- stannite Cu2ZnSnS4: DFT (PBEsol) lowest Γ-point phonon frequency excluding acoustic modes (imaginary reported as negative) 70.04 1/cm, average linear thermal expansion coefficient at 300 K 7.898 ppm/K, thermodynamic Grüneisen parameter γ_th at 300 K 0.985, C_p(300 K) 183.12 J/(mol K), standard entropy at 298.15 K 252.88 J/(mol K); vs measured: Cu2ZnSnS4 (I-4): heat capacity = 190 J/(mol K) (polycrystal, 295 K, relaxation calorimetry)
- RhAsTe [Pmn2_1]: PET-OMAD-S (machine-learned potential) lowest Γ-point phonon frequency excluding acoustic modes (imaginary reported as negative) 97.59 1/cm, average linear thermal expansion coefficient at 300 K 7.921 ppm/K, thermodynamic Grüneisen parameter γ_th at 300 K 1.481, C_p(300 K) 71.19 J/(mol K), standard entropy at 298.15 K 96.72 J/(mol K)
- Ta3Au [P4/mmm]: PET-OMAD-S (machine-learned potential) lowest Γ-point phonon frequency excluding acoustic modes (imaginary reported as negative) 105.3 1/cm, average linear thermal expansion coefficient at 300 K 8.281 ppm/K, thermodynamic Grüneisen parameter γ_th at 300 K 2.100, C_p(300 K) 98.32 J/(mol K), standard entropy at 298.15 K 163.52 J/(mol K)
- rhombohedral AgSbTe2: DFT (PBEsol) lowest Γ-point phonon frequency excluding acoustic modes (imaginary reported as negative) 74.80 1/cm, average linear thermal expansion coefficient at 300 K 19.34 ppm/K, thermodynamic Grüneisen parameter γ_th at 300 K 2.318, C_p(300 K) 103.08 J/(mol K), standard entropy at 298.15 K 197.16 J/(mol K); vs measured: AgSbTe2 (Fm-3m): standard entropy = 204.6 J/(mol K) (298 K, EMF); AgSbTe2 (alloy, Fm-3m): Grüneisen parameter = 2.05 (300 K, thermodynamic); AgSbTe2 (disordered rock salt, Fm-3m): heat capacity = 105 J/(mol K) (ceramic, 295 K, differential scanning calorimetry)
- CaSO4 [I4_1/amd]: PET-OMAD-S (machine-learned potential) lowest Γ-point phonon frequency excluding acoustic modes (imaginary reported as negative) 78.59 1/cm, average linear thermal expansion coefficient at 300 K 11.54 ppm/K, linear thermal expansivity normal to the c-axis at 300 K 12.16 ppm/K, linear expansion coefficient α_∥c at 300 K 10.30 ppm/K, thermodynamic Grüneisen parameter γ_th at 300 K 1.104, C_p(300 K) 101.22 J/(mol K); vs measured: CaSO4 (Cmcm): linear thermal expansion coefficient = 16 10⁻⁶/K (293 to 873 K); CaSO4 (anhydrous, Cmcm): heat capacity = 99.6 J/(mol K) (298 K)
- PbAg2Se2 [P-3m1]: DFT (PBEsol) lowest Γ-point phonon frequency excluding acoustic modes (imaginary reported as negative) 51.30 1/cm, average linear thermal expansion coefficient at 300 K 20.12 ppm/K, linear thermal expansivity normal to the c-axis at 300 K 28.08 ppm/K, linear expansion coefficient α_∥c at 300 K 4.195 ppm/K, thermodynamic Grüneisen parameter γ_th at 300 K 2.180, C_p(300 K) 127.35 J/(mol K)
- CsK2Bi [Fm-3m]: DFT (r2SCAN) lowest Γ-point phonon frequency excluding acoustic modes (imaginary reported as negative) 45.06 1/cm, average linear thermal expansion coefficient at 300 K 42.58 ppm/K, thermodynamic Grüneisen parameter γ_th at 300 K 1.709, C_p(300 K) 105.12 J/(mol K), standard entropy at 298.15 K 223.44 J/(mol K)
- Ta2MoCr [Fm-3m]: DFT (r2SCAN) lowest Γ-point phonon frequency excluding acoustic modes (imaginary reported as negative) 161.7 1/cm, average linear thermal expansion coefficient at 300 K 6.113 ppm/K, thermodynamic Grüneisen parameter γ_th at 300 K 1.693, C_p(300 K) 96.64 J/(mol K), standard entropy at 298.15 K 126.40 J/(mol K)
- M-type LuTaO4 [C2/c]: PET-OMAD-S (machine-learned potential) lowest Γ-point phonon frequency excluding acoustic modes (imaginary reported as negative) 96.27 1/cm, average linear thermal expansion coefficient at 300 K 14.91 ppm/K, thermodynamic Grüneisen parameter γ_th at 300 K 2.212, C_p(300 K) 121.02 J/(mol K), standard entropy at 298.15 K 132.48 J/(mol K)
- MgYAu2 [Fm-3m]: PET-OMAD-S (machine-learned potential) lowest Γ-point phonon frequency excluding acoustic modes (imaginary reported as negative) 60.25 1/cm, average linear thermal expansion coefficient at 300 K 15.36 ppm/K, thermodynamic Grüneisen parameter γ_th at 300 K 2.097, C_p(300 K) 99.16 J/(mol K), standard entropy at 298.15 K 177.92 J/(mol K)
- Sc3Y2N5 [Immm]: DFT (PBEsol) lowest Γ-point phonon frequency excluding acoustic modes (imaginary reported as negative) 141.5 1/cm, average linear thermal expansion coefficient at 300 K 8.916 ppm/K, thermodynamic Grüneisen parameter γ_th at 300 K 1.938, C_p(300 K) 201.8 J/(mol K), standard entropy at 298.15 K 183.4 J/(mol K)
- HfGe2TiO8 [Cmm2]: DFT (r2SCAN) lowest Γ-point phonon frequency excluding acoustic modes (imaginary reported as negative) 92.41 1/cm, average linear thermal expansion coefficient at 300 K 4.653 ppm/K, thermodynamic Grüneisen parameter γ_th at 300 K 1.131, C_p(300 K) 218.2 J/(mol K), standard entropy at 298.15 K 194.9 J/(mol K)